Sc4NSe2S (space group P2/m) by r²SCAN => resistivity–mean free path product along the worst axis 50.2 ×10⁻¹⁶ Ω m²
cesium potassium calcium bromide (Cs2KCa2Br7) (space group I4/mmm, no. 139) by r²SCAN+rVV10 => mean atoms-in-molecules (AIM) charge on Cs 0.86 e, mean atoms-in-molecules (AIM) charge on K 0.91 e, mean atoms-in-molecules (AIM) charge on Ca 1.54 e, mean atoms-in-molecules (AIM) charge on Br -0.82 e
Sr4N2HBr (space group R-3m, no. 166), neutral V(Sr) defect (3-fold site), 32-atom host supercell by LDA => total magnetization of the cell 1.996 μ_B, largest local magnetic moment (spin contribution) 0.375 μ_B
La-Pd-Sn compound La2PdSn (space group Amm2, no. 38) by r²SCAN => 400–700 nm absorption cross section per volume of a sphere in water in the small-particle limit 19 μm²/μm³, 700–1350 nm absorption cross section per volume of a sphere in water in the small-particle limit 5.9 μm²/μm³
KAlSi (space group P-6m2) by r²SCAN => mass density 1.838 g/cm³, average nearest-neighbor distance 2.852 Å, lattice parameter a 4.224 Å, c-axis lattice parameter 5.507 Å, ⟨d_NN⟩ (Al site, 3-fold coordination) 2.439 Å
Y6N5F (space group C2/m, no. 12) by r²SCAN with the coupling to phonons => electronic heat capacity coefficient γ_el (r2SCAN functional) 7.75 mJ/(mol K²)
scandium titanium antimonide (ScTi3Sb2) (space group I4mm, no. 107) by r²SCAN => net spin moment 0.20 μ_B/atom
paramelaconite (Cu4O3) by vdW-DF3-opt2 => atomic volume 12.1 Å³ per atom; vs experiment: volume = 12.09 Å³/atom (diffraction)
Fe-Co compound FeCo3 (space group P2/m, no. 10) by r²SCAN => μ_Fe 2.97 μ_B
LaY14Sc (space group P4/mmm) by r²SCAN => net spin moment 0.01 μ_B/atom
Y-Au-Zn compound Y3AuZn2 (space group P4/mmm, no. 123) by r²SCAN => imaginary part of the interband dielectric function at 3 eV 10, imaginary part of the interband dielectric function at 5 eV 4.8
La-Y-Co compound LaYCo2 (space group Amm2, no. 38), (010) surface plane, t_film = 4.0 Å by PBEsol+SOC (remark: doubtful: it includes the strain energy of another functional's geometry) => E_surf 1.27 J/m2